Task: estimate the PBEsol + spin-orbit coupling result for Ir3ZrCa2 in P6_3/mmc.
Answer: λep 1.34, proportion of the total e-ph coupling strength λ carried by the three lowest-lying branches 37 %, superconducting transition temperature 9.9 K, anisotropic superconducting transition temperature 10 K, superconducting transition temperature from the McMillan formula 9.6 K and Allen–Dynes Tc 10 K

Q: What does r2SCAN give for ZrGe in Pnma?
A: The λep is 0.13, the proportion of the total e-ph coupling strength λ carried by the three lowest-lying branches is 15 %, the superconducting transition temperature is 0.00 K, the anisotropic superconducting transition temperature is 0.00 K, the Sommerfeld constant γ including the electron-phonon factor (1 + λ) is 0.88 mJ/(K² mol of formula units) and the density of states at the Fermi level for both spins is 0.17 per eV per atom.

Q: What does r2SCAN give for rock-salt LaS in Fm-3m?
A: The λep is 0.41, the proportion of the total e-ph coupling strength λ carried by the three lowest-lying branches is 78 %, the superconducting transition temperature is 0.34 K, the anisotropic superconducting transition temperature is 0.38 K, the superconducting transition temperature from the McMillan formula is 0.38 K and the Allen–Dynes Tc is 0.39 K.
Experiment gives LaS (Fm-3m) a superconducting temperature of 0.84 K.

Task: estimate the r2SCAN result for β-NbH.
Answer: λep 0.30, proportion of the total e-ph coupling strength λ carried by the three lowest-lying branches 56 %, superconducting transition temperature 0.00 K, anisotropic superconducting transition temperature 0.00 K, Sommerfeld constant γ including the electron-phonon factor (1 + λ) 1.5 mJ/(K² mol of formula units) and density of states at the Fermi level for both spins 0.25 per eV per atom

Q: What does r2SCAN give for Dy3SnC in Pm-3m?
A: The λep is 0.29, the proportion of the total e-ph coupling strength λ carried by the three lowest-lying branches is 26 %, the superconducting transition temperature neglecting 4f magnetic moments is 0.00 K, the anisotropic superconducting Tc neglecting 4f magnetic moments is 0.00 K, the Sommerfeld constant γ including the electron-phonon factor (1 + λ) is 6.1 mJ/(K² mol of formula units) and the density of states at the Fermi level for both spins is 0.40 per eV per atom.

Q: What does PBEsol + spin-orbit coupling give for kotulskite (PdTe) in P63/mmc?
A: The λep is 0.71, the proportion of the total e-ph coupling strength λ carried by the three lowest-lying branches is 48 %, the superconducting transition temperature is 2.9 K, the anisotropic superconducting transition temperature is 2.9 K, the superconducting transition temperature from the McMillan formula is 3.1 K and the Allen–Dynes Tc is 3.2 K.
When it is measured, the electron–phonon coupling constant is 0.7 (polycrystal, by McMillan's formula, McMillan formula from Tc and a Debye temperature of 200 K) and the superconducting temperature is 3.85 K (B8_1).

Q: What does r2SCAN give for InAuLa in P-62m?
A: The λep is 0.27, the proportion of the total e-ph coupling strength λ carried by the three lowest-lying branches is 28 %, the superconducting transition temperature is 0.00 K, the anisotropic superconducting transition temperature is 0.00 K, the Sommerfeld constant γ including the electron-phonon factor (1 + λ) is 3.8 mJ/(K² mol of formula units) and the density of states at the Fermi level for both spins is 0.43 per eV per atom.

Q: What does PBEsol + spin-orbit coupling give for Au5Ca in F-43m?
A: The λep is 0.41, the proportion of the total e-ph coupling strength λ carried by the three lowest-lying branches is 35 %, the superconducting transition temperature is 0.12 K, the anisotropic superconducting transition temperature is 0.12 K, the superconducting transition temperature from the McMillan formula is 0.14 K and the Allen–Dynes Tc is 0.14 K.
Experiment gives it a superconducting temperature of 0.38 K (AuBe5 type).